formula & space group & system & functional & result & expt. \\
\hline
Al$_2$C$_2$Pb & P$\bar{3}$m1 & - & SevenNet-l3i5 (machine-learned potential) & single-crystal elastic constant C44 16.80 GPa; isotropic Poisson ratio (VRH) 0.332; speed of sound (longitudinal, polycrystalline) 5.002 km s⁻¹; v$_t$ (polycrystal) 2.507 km s⁻¹; θ$_D$^el 341.1 K & - \\
Hf$_2$N$_4$TaZr & I$\bar{4}$m2 & - & SevenNet-l3i5 (machine-learned potential) & single-crystal elastic constant C44 68.45 GPa; isotropic Poisson ratio (VRH) 0.342; speed of sound (longitudinal, polycrystalline) 5.780 km s⁻¹; v$_t$ (polycrystal) 2.829 km s⁻¹; θ$_D$^el 418.2 K & - \\
silver gallium ditelluride & I$\bar{4}$2d & - & DFT (PBEsol) & single-crystal elastic constant C44 24.37 GPa; ω$_{max}$(Γ) of the simulation cell 199.8 1/cm; isotropic Poisson ratio (VRH) 0.336; speed of sound (longitudinal, polycrystalline) 3.489 km s⁻¹; v$_t$ (polycrystal) 1.734 km s⁻¹; θ$_D$^el 186.8 K & longitudinal speed of sound 2.99 km/s, Debye temperature 212 K (chalcopyrite) \\
AlB2-type molybdenum diboride & - & external pressure of 15 GPa & PET-OMAD-S (machine-learned potential) & single-crystal elastic constant C44 201.0 GPa; isotropic Poisson ratio (VRH) 0.243; speed of sound (longitudinal, polycrystalline) 8.784 km s⁻¹; v$_t$ (polycrystal) 5.121 km s⁻¹; θ$_D$^el 839.6 K & MoB2 (phase not stated) at ambient pressure: Debye temperature 534 K (calorimetric, low temperature, acoustic modes only convention, low-temperature heat capacity) \\
zinc indium selenide & I$\bar{4}$ & - & DFT (PBE) & single-crystal elastic constant C44 22.16 GPa; isotropic Poisson ratio (VRH) 0.255; speed of sound (longitudinal, polycrystalline) 3.169 km s⁻¹; v$_t$ (polycrystal) 1.818 km s⁻¹; θ$_D$^el 197.2 K & - \\
rock-salt zirconium(IV) carbide & - & - & DFT (PBEsol) & single-crystal elastic constant C44 157.0 GPa; isotropic Poisson ratio (VRH) 0.207; speed of sound (longitudinal, polycrystalline) 8.316 km s⁻¹; v$_t$ (polycrystal) 5.052 km s⁻¹; θ$_D$^el 712.0 K & C44 160 GPa (rock salt (B1)), Poisson's ratio 0.2 (face-centred cubic), longitudinal speed of sound 8.24 km/s (298 K), Debye temperature 649 K (NaCl type, calorimetric) \\
chalcopyrite copper thiogallate & - & - & PET-OMAD-S (machine-learned potential) & single-crystal elastic constant C44 48.54 GPa; isotropic Poisson ratio (VRH) 0.320; speed of sound (longitudinal, polycrystalline) 5.355 km s⁻¹; v$_t$ (polycrystal) 2.758 km s⁻¹; θ$_D$^el 349.1 K & Debye temperature 356 K (limit T to 0 K) \\
BaMg$_2$P$_2$ & P$\bar{3}$m1 & - & PET-OMAD-S (machine-learned potential) & single-crystal elastic constant C44 44.48 GPa; isotropic Poisson ratio (VRH) 0.218; speed of sound (longitudinal, polycrystalline) 5.544 km s⁻¹; v$_t$ (polycrystal) 3.328 km s⁻¹; θ$_D$^el 377.1 K & - \\
cuprite (dicopper oxide) & - & - & DFT (PBEsol) & single-crystal elastic constant C44 4.76 GPa; isotropic Poisson ratio (VRH) 0.478; speed of sound (longitudinal, polycrystalline) 4.686 km s⁻¹; v$_t$ (polycrystal) 0.954 km s⁻¹; θ$_D$^el 139.3 K & C44 10.9 GPa (4 K, ultrasonic pulse echo), Poisson's ratio 0.455 (Cu2O type, Hill average from single-crystal elastic constants, ultrasonic pulse), longitudinal speed of sound 4.5 km/s (single crystal), Debye temperature 182 K (298 K, from Debye-Waller factor, using heavy-atom mass only, X-ray diffraction) \\
Al$_2$NP & P3m1 & - & DFT-LDA & single-crystal elastic constant C44 50.64 GPa; isotropic Poisson ratio (VRH) 0.292; estimated Vickers hardness (empirical correlation) 8.939 GPa; speed of sound (longitudinal, polycrystalline) 8.479 km s⁻¹; v$_t$ (polycrystal) 4.596 km s⁻¹; θ$_D$^el 623.9 K & - \\
LiTi$_2$ & P6$_3$/mmc & - & PET-OMat-S (machine-learned potential) & single-crystal elastic constant C44 35.23 GPa; isotropic Poisson ratio (VRH) 0.307; speed of sound (longitudinal, polycrystalline) 5.783 km s⁻¹; v$_t$ (polycrystal) 3.052 km s⁻¹; θ$_D$^el 401.0 K & - \\
Ti2NbRu3 & P4/mmm & - & PET-OMat-S (machine-learned potential) & single-crystal elastic constant C44 87.88 GPa; isotropic Poisson ratio (VRH) 0.314; speed of sound (longitudinal, polycrystalline) 6.090 km s⁻¹; v$_t$ (polycrystal) 3.172 km s⁻¹; θ$_D$^el 427.7 K & - \\